DFT results

The (130) surface of BaMnS2 (space group Cmcm) (ending in Mn over BaS, from the bulk band edges) was studied in r²SCAN+rVV10, where its surface ionisation energy equals 4.2 eV.

ErPdZn (space group #189) was studied in r²SCAN, where its density of states at the Fermi level equals 0.67 per eV per atom.

Within r²SCAN+rVV10, MnNa3Se8Sn3 (space group #166) is found to have a centroid of the occupied Se 4p PDOS (E_F = 0) of -3.03 eV.

Y4CI5 (space group C2/m) was studied in r²SCAN+rVV10, where its second-order elastic constant C11 equals 51.1 GPa, its second-order elastic constant C12 equals 6.9 GPa, its second-order elastic constant C13 equals 13.8 GPa, its second-order elastic constant C22 equals 91.2 GPa, its second-order elastic constant C23 equals 22.9 GPa and its second-order elastic constant C33 equals 69.2 GPa.

Within r²SCAN, CaOs4Si2 (space group #65) is found to have a maximum ρλ over the transport axes of 153 ×10⁻¹⁶ Ω m².

When Sc2Se3 (Fddd) is measured, the band gap is 2.13 eV. Within HSE, Sc2Se3 (space group #2) is found to have a theoretical E_g of 1.6 eV.

Experimentally, CsP3Zn4 (P4/mmm) has a volume of 21.56 Å³/atom (200 K, diffraction). Within r²SCAN, CsP3Zn4 (space group #123) is found to have a V/N of 21 Å^3/atom.

FeN3Ra (space group #63) was studied in r²SCAN, where its zz component of the Ra electric-field-gradient tensor in its principal axis system equals -7.86 ×10²¹ V/m², its asymmetry parameter of the electric field gradient at Ra equals 0.13, its zz component of the Fe electric-field-gradient tensor in its principal axis system equals -4.34 ×10²¹ V/m² and its asymmetry parameter of the electric field gradient at Fe equals 0.04.

Within r²SCAN+rVV10, CaBi2O4 (space group R-3m) is found to have an electron band mass of 1.19 mₑ.

When Li2O (Fm-3m) is measured, the formation enthalpy is -2.066 eV/atom (298 K, Kubaschewski thermochemical tables). α-Li2O was studied in optB86b-vdW, where its E_form equals -2.0 eV atom⁻¹.

Within GGA-PBEsol, CuGaY2 (110) (space group #225) (t_film = 12.3 Å) (remark: doubtful) is found to have a density of states N(E) averaged over approximately E_F ± 0.2 eV of 0.717 states/eV per atom.

CsLa2CuSe4 (space group Cmcm) was studied in strained cells' stresses (r²SCAN), where its P-wave modulus (AMSET input) equals 73 GPa.

Within r²SCAN, FeGa5Ir6 (space group #71) is found to have a magnetic moment per atom of 0.4 Bohr magnetons per atom.

Within r²SCAN+rVV10, the Sb(0001) [R-3m]/CoGa(110) [Pm-3m] interface is found to have a separation work of 1.32 J m⁻², a minimum distance across the interface d_min of 2.44 angstrom and a junction contact potential of -0.78 eV.

HfNbO12P3 (space group #161) was studied in r²SCAN, where its Fröhlich coupling constant α for electrons equals 5.29, its electron polaron stabilization energy equals 491 meV, its α_h equals 9.28 and its average energy of the polar longitudinal-optic modes equals 86 meV.

A random alloy of Ba3VAsO8 (space group R-3m) was studied in r²SCAN, where its ΔE_mix equals -0.6 meV per atom, its symmetric Margules parameter W equals -0.016 eV per shared site, its theoretical density equals 5.37 g/cm³ and its volume expansion relative to Vegard's rule equals 0.0 %.

Within HSE, B4Cr (space group #71) (ε_[100] = +0.8%, uniaxial) is found to have a density of states N(E) averaged over approximately E_F ± 0.2 eV of 0.072 states/eV per atom, a strain energy E_s of 0.721 meV per atom and a tension-positive uniaxial stress of 3.909 GPa.

Conduction electrons in trirutile O6Ta2Zn was studied in r²SCAN + spin-orbit coupling, where its thermopower S with 1e+18 carriers/cm³ at 300 K equals -694 μV/K, its thermopower S with 1e+19 carriers/cm³ at 300 K equals -496 μV/K, its thermopower S with 1e+20 carriers/cm³ at 300 K equals -298 μV/K and its thermopower S with 1e+21 carriers/cm³ at 300 K equals -109 μV/K.

Within r²SCAN+rVV10, C16H36Ag2N8O8 (space group #2) is found to have a hole effective mass m_h* at 12° from [100] of 5.3 mₑ and a hole mass m_h at 16° off the b-axis of 18 mₑ.

The Si_P defect in marcasite P2Ru was studied in r²SCAN with HSE06 band edges (remark: further charges may be stable), where its unpaired-spin count for q = 0 equals 1 and its unpaired-spin count for q = -1 equals 0.00.

Within GGA-PBEsol, BeHgZn2Se4 (space group R3m) (remark: without LO-TO splitting) is found to have a top zone-centre optical mode of 515 cm^-1.

Within r²SCAN+rVV10, MgMn3Se4 (space group Pmn21) (at 300 K) is found to have a phonon frequency at which cumulative κ_lat reaches 50% of the total of 35 cm^-1 and a phonon frequency at which cumulative κ_lat reaches 90% of the total of 76 cm^-1.

Within GGA-PBEsol, GaPtTi (space group #194) is found to have a lowest optical-branch frequency at the BZ center (negative for an imaginary mode) of 88.42 cm^-1.

Y3Ir3Al (space group Cmcm) was studied in r²SCAN, where its avg. Bader vol. (Y) equals 15.3 Å3, its avg. Bader vol. (Ir) equals 29.7 Å3 and its avg. Bader vol. (Al) equals 9.3 Å3.

BeZnSi2P4 (space group I-4) (at 600 K) was studied in r²SCAN, where its 100 × F_cubic/F_harmonic at classical thermal displacements equals 20, its percentage contribution of four-phonon processes to the scattering of heat-carrying phonons equals 11 and its percentage of κ_lat carried by phonon coherences equals 1.

RaSr2Bi2 (space group P-3m1) was studied in r²SCAN + spin-orbit coupling, where its hole-band spin splitting equals 0.00 meV, its valence-band linear Rashba/Dresselhaus spin-splitting coefficient equals 0.00 eV Å, its spin-orbit-induced spin splitting in the conduction band equals 0.00 meV and its linear spin-splitting coefficient of the conduction band equals 0.00 eV Å.

GaNdPd (space group #62) was studied in r²SCAN (remark: metallic, and in good metals electrons carry most of the heat), where its electronic thermal conductivity from the Wiedemann–Franz law at 300 K equals 10 W/mK, its Pugh's ratio B/G equals 4.11, its v_l equals 3.80 km s⁻¹, its shear wave velocity equals 1.63 km s⁻¹, its mean sound speed equals 1.84 km s⁻¹, its T_D equals 199 K and its minimum phonon thermal conductivity equals 0.52 W/mK.

Within r²SCAN+rVV10, Sr3Ca2Bi4 (space group P21/c) is found to have an electron occupation of the 6s subshell per bismuth atom of 1.8, a centre of gravity of the occupied Bi 6s states with respect to the top of the valence band of -10.33 eV, an electron occupation of the 6p subshell per bismuth atom of 4.7 and a centre of gravity of the occupied Bi 6p states with respect to the top of the valence band of -1.78 eV.

Within r²SCAN, Ni3SiY3 (space group #12) is found to have an Y-4d N(E_F) per eV per Y atom of 0.85, a Ni-3d N(E_F) per eV per Ni atom of 0.44 and a Si-3p N(E_F) per eV per Si atom of 0.44.

Within HSE, K2YO6I (space group Fm-3m) is found to have a lowest optical-branch frequency at the BZ center (negative for an imaginary mode) of 112.7 cm^-1.

Pnma CaSnO3(010) on Pnma CaTiO3(010) was studied in r²SCAN+rVV10, where its separation work equals 3.11 J m⁻², its minimum distance across the interface d_min equals 1.95 angstrom and its interface dipole equals -2.35 eV.

The Va_Zn[0] defect (site 2 of 2) in Hg2MgTe5Zn2 (space group #8) (30-atom simulation cell, with respect to the elemental phases) was studied in HSE (remark: doubtful: it includes the strain energy of another functional's geometry), where its ΔE_f equals 3.0 eV.